Calculated properties

According to r2SCAN+DMFT at 600 K with a fixed double counting, paramagnetic, FeSiB (C2/m) has a DMFT bandgap Eg in the PM phase of 0.0 eV, a highest DMFT-calculated instantaneous local moment along the quantization axis of 1.66 μB and a long-lived local magnetic moment (DMFT) of 0.45 μB. At the PBEsol+DMFT at 600 K with a fixed double counting, paramagnetic level, Fe2Co2Al (R-3m) (double counting: fixed, bands: pbesol, kelvin: 600) shows a DMFT bandgap Eg in the PM phase of 0.0 eV, a largest long-time local moment (z component, paramagnetic DMFT) of 2.53 μB and a highest DMFT-calculated instantaneous local moment along the quantization axis of 2.75 μB. When MnCo2Ge (L21 Heusler, Fm-3m) is measured, the band gap is 0 eV (metallic, no gap). According to r2SCAN+DMFT at 600 K with a fixed double counting, paramagnetic, MnCo2Ge (Pmn21, no. 31) (double counting: fixed, bands: r2scan, kelvin: 600) has a DMFT bandgap Eg in the PM phase of 0.0 eV, a largest long-time local moment (z component, paramagnetic DMFT) of 2.86 μB and a highest DMFT-calculated instantaneous local moment along the quantization axis of 3.21 μB. According to PBEsol+DMFT at 600 K with a fixed double counting, paramagnetic, Co21Sn2B6 (Fm-3m) has a DMFT bandgap Eg in the PM phase of 0.0 eV, a mass renormalisation factor within DMFT of 1.79, a linear specific-heat coefficient γ (DMFT, per f.u.) of 267.6 mJ/(mol K²), a highest DMFT-calculated instantaneous local moment along the quantization axis of 1.65 μB and a largest long-time local moment (z component, paramagnetic DMFT) of 0.74 μB. According to PBEsol+DMFT at 600 K, paramagnetic, Nb4CrBa2O9 (Pmmm, no. 47) (double counting: following, bands: pbesol, kelvin: 600) has a DMFT bandgap Eg in the PM phase of 0.0 eV, a long-lived local magnetic moment (DMFT) of 1.55 μB and an equal-time local moment from DMFT of 2.19 μB. According to PBEsol+DMFT at 600 K with a fixed double counting, paramagnetic, CoSn2 (I4/mcm) has a DMFT bandgap Eg in the PM phase of 0.0 eV, a mass renormalisation factor within DMFT of 1.38, a linear specific-heat coefficient γ (DMFT, per f.u.) of 5.1 mJ/(mol K²), a highest DMFT-calculated instantaneous local moment along the quantization axis of 1.40 μB and a largest long-time local moment (z component, paramagnetic DMFT) of 0.18 μB. At the r2SCAN+DMFT at 600 K with J = 1 eV and a fixed double counting, paramagnetic level, CoFeB (Fmmm, no. 69) (j: 1.0, double counting: fixed, bands: r2scan, kelvin: 600) shows a DMFT bandgap Eg in the PM phase of 0.0 eV, a largest long-time local moment (z component, paramagnetic DMFT) of 1.31 μB and a highest DMFT-calculated instantaneous local moment along the quantization axis of 2.14 μB. At the r2SCAN+DMFT at 600 K with a fixed double counting, paramagnetic level, GaRu3Fe2 (P4/mmm, no. 123) (double counting: fixed, kelvin: 600) shows a DMFT bandgap Eg in the PM phase of 0.0 eV, a largest long-time local moment (z component, paramagnetic DMFT) of 2.40 μB and a highest DMFT-calculated instantaneous local moment along the quantization axis of 2.70 μB. At the r2SCAN+DMFT at 600 K with a fixed double counting, paramagnetic level, FeMnB2 (Pmc21, no. 26) (double counting: fixed, bands: r2scan, kelvin: 600) shows a DMFT bandgap Eg in the PM phase of 0.0 eV and a highest DMFT-calculated instantaneous local moment along the quantization axis of 2.19 μB. According to r2SCAN+DMFT at 600 K with a fixed double counting, paramagnetic, Cr3N2 (I4/mmm, no. 139) (double counting: fixed, bands: r2scan, kelvin: 600) has a DMFT bandgap Eg in the PM phase of 0.0 eV, a largest long-time local moment (z component, paramagnetic DMFT) of 1.45 μB and a highest DMFT-calculated instantaneous local moment along the quantization axis of 2.29 μB. According to PBEsol+DMFT at 600 K with a fixed double counting, paramagnetic, Al6FeCrHf4 (P-3m1, no. 164) (double counting: fixed, bands: pbesol, kelvin: 600) has a DMFT bandgap Eg in the PM phase of 0.0 eV, a mass renormalisation factor within DMFT of 2.03, a linear specific-heat coefficient γ (DMFT, per f.u.) of 37.4 mJ/(mol K²), a long-lived local magnetic moment (DMFT) of 1.65 μB and an equal-time local moment from DMFT of 2.63 μB. At the r2SCAN+DMFT at 600 K with a fixed double counting, paramagnetic level, Fe6TaZr2 (P-3m1, no. 164) shows a DMFT bandgap Eg in the PM phase of 0.0 eV, a highest DMFT-calculated instantaneous local moment along the quantization axis of 1.98 μB and a largest long-time local moment (z component, paramagnetic DMFT) of 0.81 μB. According to r2SCAN+DMFT at 600 K with J = 0.66 eV and a fixed double counting, paramagnetic, Mn3AlC (Pm-3m) (j: 0.66, double counting: fixed, bands: r2scan, kelvin: 600) has a DMFT bandgap Eg in the PM phase of 0.0 eV and a highest DMFT-calculated instantaneous local moment along the quantization axis of 2.27 μB. At the PBEsol+DMFT at 600 K with a fixed double counting, paramagnetic level, FeRuSi (Pnma) (double counting: fixed, bands: pbesol, kelvin: 600) shows a DMFT bandgap Eg in the PM phase of 0.0 eV, a mass renormalisation factor within DMFT of 1.43, a linear specific-heat coefficient γ (DMFT, per f.u.) of 9.0 mJ/(mol K²), a largest long-time local moment (z component, paramagnetic DMFT) of 0.42 μB and a highest DMFT-calculated instantaneous local moment along the quantization axis of 1.75 μB. According to r2SCAN+DMFT at 600 K with a fixed double counting, paramagnetic, TiMo (Cmmm) has a DMFT bandgap Eg in the PM phase of 0.0 eV, a mass renormalisation factor within DMFT of 1.12, an equal-time local moment from DMFT of 1.727 μB and a long-lived local magnetic moment (DMFT) of 0.14 μB. According to r2SCAN+DMFT at 600 K with a fixed double counting, paramagnetic, CrMoSi (Pnma, no. 62) (double counting: fixed, bands: r2scan, kelvin: 600) has a DMFT bandgap Eg in the PM phase of 0.0 eV, a mass renormalisation factor within DMFT of 1.42, a linear specific-heat coefficient γ (DMFT, per f.u.) of 12.3 mJ/(mol K²), a largest long-time local moment (z component, paramagnetic DMFT) of 0.60 μB and a highest DMFT-calculated instantaneous local moment along the quantization axis of 2.01 μB.